DFT results

[r2SCAN+rVV10] Ba₄RhSe [C2/m]: second-order elastic constant C11 = 13.6 GPa, second-order elastic constant C12 = 6.1 GPa, second-order elastic constant C13 = 7.9 GPa, second-order elastic constant C22 = 29.9 GPa, second-order elastic constant C23 = 12.4 GPa, second-order elastic constant C33 = 34.5 GPa
[r2SCAN] VFePd2 [P4/mmm]: second-order elastic constant C11 = 234 GPa, second-order elastic constant C12 = 148 GPa, second-order elastic constant C13 = 127 GPa, second-order elastic constant C33 = 279 GPa, second-order elastic constant C44 = 118 GPa, second-order elastic constant C66 = 136 GPa
[r2SCAN] CsAs4F13 [I-4]: second-order elastic constant C16 = -1.9 GPa
[r2SCAN] HfPdAu₂ [Pmmn]: second-order elastic constant C44 = 68.6 GPa, second-order elastic constant C55 = 51.7 GPa, second-order elastic constant C66 = 40.6 GPa
[r2SCAN+U] bismuth nickel manganese oxide (Bi₂NiMnO₆) [C2/c]: second-order elastic constant C11 = 221 GPa, second-order elastic constant C12 = 72.4 GPa, second-order elastic constant C13 = 113 GPa, second-order elastic constant C22 = 214 GPa, second-order elastic constant C23 = 88.5 GPa, second-order elastic constant C33 = 259 GPa
[r2SCAN] ScMnNi [Imma]: second-order elastic constant C11 = 193 GPa, second-order elastic constant C12 = 35.2 GPa, second-order elastic constant C13 = 91.2 GPa, second-order elastic constant C22 = 230 GPa, second-order elastic constant C23 = 72.2 GPa, second-order elastic constant C33 = 177 GPa
[r2SCAN] rutile tin dioxide [P4₂/mnm]: second-order elastic constant C11 = 254 GPa, second-order elastic constant C12 = 174 GPa, second-order elastic constant C13 = 152 GPa, second-order elastic constant C33 = 438 GPa, second-order elastic constant C44 = 99.5 GPa, second-order elastic constant C66 = 205 GPa [measured: C11 = 262 GPa (single crystal, ultrasonic pulse superposition), C12 = 177.2 GPa (cassiterite (rutile structure), 298 K), C13 = 156 GPa (single crystal, ultrasonic pulse superposition), C33 = 449.6 GPa (cassiterite (rutile structure), 298 K), C44 = 103.1 GPa (cassiterite (rutile structure), 298 K), C66 = 207.4 GPa (cassiterite (rutile structure), 298 K)]
[r2SCAN and HSE06] Li₂MnSnS₄ [Pc]: second-order elastic constant C46 = -0.1 GPa
[r2SCAN] VPd6Zn [P4/mmm]: second-order elastic constant C11 = 230 GPa, second-order elastic constant C12 = 156 GPa, second-order elastic constant C13 = 155 GPa, second-order elastic constant C33 = 221 GPa, second-order elastic constant C44 = 97.0 GPa, second-order elastic constant C66 = 99.7 GPa
[r2SCAN] La₂Ir₂Ge₂C [C2/m]: second-order elastic constant C44 = 83.9 GPa, second-order elastic constant C55 = 37.0 GPa, second-order elastic constant C66 = 46.9 GPa, second-order elastic constant C15 = -4.9 GPa, second-order elastic constant C25 = 4.0 GPa, second-order elastic constant C35 = -24.8 GPa
[r2SCAN] V2Pd6Cu [Fmmm]: second-order elastic constant C11 = 226 GPa, second-order elastic constant C12 = 154 GPa, second-order elastic constant C13 = 148 GPa, second-order elastic constant C22 = 233 GPa, second-order elastic constant C23 = 147 GPa, second-order elastic constant C33 = 239 GPa
[r2SCAN] Y₂Sc₃Rh₂ [C2/m]: second-order elastic constant C44 = 37.7 GPa, second-order elastic constant C55 = 26.1 GPa, second-order elastic constant C66 = 35.0 GPa, second-order elastic constant C15 = 2.4 GPa, second-order elastic constant C25 = 2.5 GPa, second-order elastic constant C35 = -1.5 GPa
[r2SCAN] Zr₂Rh₄Ir₂B [I4/mmm]: second-order elastic constant C11 = 417 GPa, second-order elastic constant C12 = 163 GPa, second-order elastic constant C13 = 183 GPa, second-order elastic constant C33 = 409 GPa, second-order elastic constant C44 = 137 GPa, second-order elastic constant C66 = 110 GPa
[r2SCAN] Sr₂GaAlS₅ [Cmc2₁]: second-order elastic constant C11 = 134 GPa, second-order elastic constant C12 = 38.1 GPa, second-order elastic constant C13 = 28.2 GPa, second-order elastic constant C22 = 60.0 GPa, second-order elastic constant C23 = 41.8 GPa, second-order elastic constant C33 = 83.9 GPa
[r2SCAN+rVV10] C₄H₁₂AgNS₅ [Cc]: second-order elastic constant C11 = 20.3 GPa, second-order elastic constant C12 = 7.8 GPa, second-order elastic constant C13 = 10.2 GPa, second-order elastic constant C22 = 18.3 GPa, second-order elastic constant C23 = 10.7 GPa, second-order elastic constant C33 = 16.1 GPa
[r2SCAN+rVV10] MnSnS4 [P2/m]: second-order elastic constant C46 = -2.8 GPa
[r2SCAN+U] BaMn(PO₄)₂ [P3̄]: second-order elastic constant C15 = 0.2 GPa
[r2SCAN] KCoCrSe3 [P21/m]: second-order elastic constant C44 = 14.8 GPa, second-order elastic constant C55 = 19.4 GPa, second-order elastic constant C66 = 22.2 GPa, second-order elastic constant C15 = -0.4 GPa, second-order elastic constant C25 = -0.3 GPa, second-order elastic constant C35 = 13.0 GPa
[r2SCAN] čejkaite (sodium uranyl tricarbonate) [Cc]: second-order elastic constant C44 = 11.2 GPa, second-order elastic constant C55 = 13.6 GPa, second-order elastic constant C66 = 32.8 GPa, second-order elastic constant C15 = -3.6 GPa, second-order elastic constant C25 = -3.9 GPa, second-order elastic constant C35 = -6.2 GPa
[r2SCAN] Ca2TiPt3Si4 [P-4m2]: second-order elastic constant C11 = 180 GPa, second-order elastic constant C12 = 76.2 GPa, second-order elastic constant C13 = 111 GPa, second-order elastic constant C33 = 189 GPa, second-order elastic constant C44 = 52.7 GPa, second-order elastic constant C66 = 42.9 GPa
[r2SCAN] Sr₃Zn₂Sn₂ [Immm]: second-order elastic constant C11 = 98.8 GPa, second-order elastic constant C12 = 12.8 GPa, second-order elastic constant C13 = 19.0 GPa, second-order elastic constant C22 = 68.3 GPa, second-order elastic constant C23 = 22.2 GPa, second-order elastic constant C33 = 70.6 GPa
[r2SCAN] Ca₂MgRhO₆ [P2₁/c]: second-order elastic constant C44 = 90.4 GPa, second-order elastic constant C55 = 74.0 GPa, second-order elastic constant C66 = 76.4 GPa, second-order elastic constant C15 = -3.5 GPa, second-order elastic constant C25 = 2.1 GPa, second-order elastic constant C35 = -3.9 GPa
[r2SCAN] Mg₇Zn₃ [C2/m]: second-order elastic constant C44 = 22.9 GPa, second-order elastic constant C55 = 9.1 GPa, second-order elastic constant C66 = 28.7 GPa, second-order elastic constant C15 = 6.4 GPa, second-order elastic constant C25 = -1.4 GPa, second-order elastic constant C35 = -6.2 GPa
[r2SCAN+rVV10] Ba₃Al₂As₄ [Pnma]: second-order elastic constant C11 = 72.1 GPa, second-order elastic constant C12 = 24.0 GPa, second-order elastic constant C13 = 29.0 GPa, second-order elastic constant C22 = 72.8 GPa, second-order elastic constant C23 = 25.7 GPa, second-order elastic constant C33 = 83.2 GPa